First-principles data

tetragonal ThP2S6 (P4_2/m) / r²SCAN+rVV10 / ρ_calc 3.43 g/cc / E_compound − E_competing phases -47 meV/atom / cohesion energy 4.54 eV atom⁻¹
TaCo2Al (P4/mmm) / DFT (PBEsol) / Debye temperature derived from elastic moduli 436.3 K
RbAgBr3 (C2/m) / r²SCAN+rVV10 / ρ_calc 4.74 g/cc / cohesion energy 2.73 eV atom⁻¹ / density of states at the Fermi level 0.212 per eV per atom
ZnTe with P impurities at 10^19.8 cm⁻³, grown at 1000 °C under conditions corresponding to 0.3 on a scale from anion-poor (0) to anion-rich (1) / HSE (33% exact exchange) defect and phase energies in mass action / supersaturation expressed as a chemical potential difference 0.123 eV
rhombohedral Ni6CoO7 (R3m) / r²SCAN+U / net magnetic moment μ 0.0 μB per atom
monoclinic Na2BeSi5O12 (C2) / DFT (r2SCAN) / ρ_calc 2.48 g/cc / E_compound − E_competing phases 26 meV/atom / cohesion energy 6.04 eV atom⁻¹
tetragonal Li4PdHg2Cd (I4/mmm) / DFT (PBEsol) / fraction of the positive thermal expansion canceled by negative-Grüneisen modes at 300 K (PBEsol) 0.0 %
trigonal Ac2O3 (P-3m1) / DFT (r2SCAN) / cell volume per atom 18 Å3/atom; vs experiment: volume = 18.16 Å³/atom (diffraction)
orthorhombic ThMn2GeC (Cmcm) / DFT (r2SCAN) / maximum magnetic moment on an individual atom 2.88 μ_B / μ_0M_s 0.00 T / absolute DOS spin polarization at EF 0.0 % / energy advantage of parallel spin alignment over the best alternative arrangement -235 meV per magnetic atom
trigonal NbSSe (P3m1), ultrathin sheet, 4-layer-thick film / PBE+D3(BJ) / cleaving energy 0.7 J m⁻²
FeTiCl4 (C2/m), double counting: fixed, kelvin: 600 / PBEsol+DMFT at 600 K with a fixed double counting / magnetic-ion contribution to the states at the poorer edge of the DMFT gap (0 if there is no gap or a wide band sets it) 70 %
hexagonal BaSi2 (P6/mmm) / DFT (r2SCAN) / energy width ΔE of the transparent range above the lowest plasmon resonance 0.00 eV / width of the photon-energy interval showing hyperbolic behaviour 0.09 eV / CIELAB chroma 23 / L* 67 / a* value 21 / b* 8
orthorhombic Ga3AlSb2As2 (Amm2), 1/1 SL / HSE06@PBE / calculated band gap 0.7 eV
tetragonal Li4Zn3Ga (P-4m2) / DFT (r2SCAN) / energy width ΔE of the transparent range above the lowest plasmon resonance 0.00 eV / width of the photon-energy interval showing hyperbolic behaviour 0.00 eV / CIELAB chroma 62 / L* 92 / a* value -13 / b* 60
orthorhombic RuRhP (Pnma) / DFT (r2SCAN) / ρ_calc 9.80 g/cc / E_compound − E_competing phases 88 meV/atom / cohesion energy 5.61 eV atom⁻¹ / density of states at the Fermi level 0.49 per eV per atom
monoclinic NiCr2S4 (C2/m) / DFT (r2SCAN) / calculated lowest direct bandgap 0.47 eV